Formula	Space group	Case	Theory	Remark	Result	experimental value
Mo4 S1 Te7	Cm, No. 8	-	vdW-DF-cx	-	orientationally averaged effective hole mass (harmonic average) 2.759 m_e	-
Ag4 Sb2 Sr1	R-3m, No. 166	-	vdW-DF-cx	-	calculated E_gap 0.00 eV	-
Hf1 O8 Zr3	Pmm2, No. 25	+0.8% biaxial strain parallel to (100)	DFT (r2SCAN)	doubtful	orientationally averaged effective hole mass (harmonic average) 1.285 m_e	-
B4 Co9 U6	P6/mmm, No. 191	-	DFT (r2SCAN)	-	heat of formation -0.22 eV per atom	-
wurtzite InN	-	-	PBEsol on HSE06 bands with spin–orbit coupling	-	μ_n (directional avg., T = 300 K) 4946 cm²/Vs; electron mobility in the ab plane at 300 K 5189 cm²/Vs; c-axis component of the electron mobility tensor at 300 K 4459 cm²/Vs; μ_h (300 K, directional average) 51.42 cm²/Vs; 300 K ab-plane hole mobility μ_h 56.30 cm²/Vs; hole drift mobility μ_p (∥ c, T = 300 K) 41.67 cm²/Vs	electron mobility 3200 cm²/(V s) (wurtzite, 298 K, low doping), electron mobility 3200 cm²/(V s) (wurtzite), hole mobility 30 cm²/(V s) (wurtzite, 300 K)
TaS2	P63/mmc	-	DFT (r2SCAN)	-	plasma energy (minimum over polarisation directions) 0.92 eV; solar absorptance of a flat surface 72 %; visible light transmission (VLT) at 200 nm film thickness 3 %	-
Ge1 Mg1 O2	R-3m, No. 166	-	SevenNet-l3i5 (machine-learned potential)	-	lowest zone-center optical phonon frequency (negative if imaginary) -78.70 cm⁻¹	-
Cl2 Pb1	Fm-3m, No. 225	-	hybrid DFT (HSE06)	-	calculated direct gap E_g^dir 5.14 eV	Cl2 Pb1 (orthorhombic, Pnma): band gap 4.88 eV (298 K)
hcp Re	P63/mmc	-2.4% biaxial strain in the (0001) plane	DFT (r2SCAN)	-	atomic volume 14.2 Å³ per atom	unstrained Re (P63/mmc): volume 14.71 Å³/atom (diffraction)
RbNdBeO3	P63/mmc	compare: mixture	PBEsol against the same mixture	-	E(compound) − E(competing-phase mixture) in PBEsol 88 meV atom⁻¹	-
NbRu2Ta	Fm-3m	-	DFT (PBEsol)	-	atomic volume 15.5 Å³ per atom	-
K2PdC2	P-3m1	+1.5% uniaxial strain along [0001]	DFT (PBE)	-	calculated lowest direct band-gap energy E_dir 1.448 eV	unstrained K2PdC2 (P-3m1): smallest direct gap 2.55 eV (powder, diffuse reflectance)
Li2 Mo1 O4	I-4, No. 82	-	DFT (r2SCAN)	-	D_calc 3.11 g/cm3; E_compound − E_competing phases 53 meV atom⁻¹; atomisation energy per atom 5.15 eV per atom	Li2 Mo1 O4 (R-3): density 3.03 g/cm³ (single crystal)
Cl1 Cu1 Hg1 S1	P2/m, No. 10	-	r²SCAN+D4	-	atomic volume 22.0 Å³ per atom	Cl1 Cu1 Hg1 S1 (Pbam): volume 22.36 Å³/atom (diffraction)
Pd1 Sc1	Pm-3m, No. 221	-	DFT (PBE)	-	D_calc 6.90 g/cm3; atomisation energy per atom 4.81 eV per atom; D(E_F) 0.68 per eV per atom	-
Ge2 S5 Sc2	P-3m1, No. 164	two-dimensional structure, 2-layer slab	rev-vdW-DF2	-	cleaving energy 0.29 J m-2	-
Hf1 N2 V1	R3m, No. 160	-	DFT (PBEsol)	doubtful: differences from other cells or methods may come from unequal k-meshes, smearings or other settings	max. atomic spin moment m_s 0.824 Bohr magnetons	-
Al1 Mg1 N3 Si1	Cc, No. 9	-	DFT (PBE)	-	D_calc 3.12 g/cm3; E_compound − E_competing phases 1 meV atom⁻¹; atomisation energy per atom 5.44 eV per atom	-
LiOH	I41/acd	-	hybrid DFT (HSE06)	-	calculated direct gap E_g^dir 6.60 eV; D_calc 1.72 g/cm3	LiOH (P4/nmm): density 1430 kg/m³
Li6 O6 U1	R-3m, No. 166	-	DFT (r2SCAN)	-	atomic volume 11.4 Å³ per atom	volume 11.35 Å³/atom (diffraction)
rock-salt CdO	-	+1.5% biaxial strain parallel to (111)	DFT (r2SCAN)	without LO-TO splitting	ω_max(Γ) 254 cm⁻¹	unstrained CdO (rocksalt, Fm-3m): highest zone-centre phonon 262 cm⁻¹ (infrared measurements)
AuCu I	-	-	EAM (force field)	-	VRH shear modulus G 33.53 GPa; aggregate Young's modulus Y (VRH) 92.23 GPa; elastic stiffness constant C11 193.2 GPa; elastic stiffness constant C12 93.80 GPa; elastic stiffness constant C13 116.1 GPa; elastic stiffness constant C33 118.5 GPa	AuCu (fcc, Fm-3m): Young's modulus 102.97 GPa (polycrystal)
Ca1 Cs2 O7 Ta2	Imm2, No. 44	-	DFT (r2SCAN)	-	calculated E_gap 3.11 eV	-
P4 Ru1 Si4	P1, No. 1	-	r²SCAN+rVV10	-	lowest optical phonon frequency ω_opt(Γ) 202 cm⁻¹; highest Γ-point phonon frequency including LO–TO splitting 536 cm⁻¹	-